DFT results

[r²SCAN] interface between Pt₃Te₄ and 4H-SiC(0001̄): specific interface energy γi = 0.78 J/m^2
[HSE] α-GeTe in R3m: theoretical direct band gap = 0.97 eV, theoretical band gap in the presence of spin-orbit coupling = 0.63 eV [experimental value: band gap = 0.6 eV (distorted rock salt)]
[r²SCAN] orthorhombic MnInCrS₄ in Imma, No. 74: Bader partial charge averaged over Mn sites = 1.25 e, Bader partial charge averaged over In sites = 1.46 e, Bader partial charge averaged over Cr sites = 1.44 e, Bader partial charge averaged over S sites = -1.04 e
[r²SCAN] Au5GaAl in Imma: 3p orbital population per Al atom (occupied states) = 2.4, aluminum 3p band centre (filled states only, Fermi level at zero) = -4.76 eV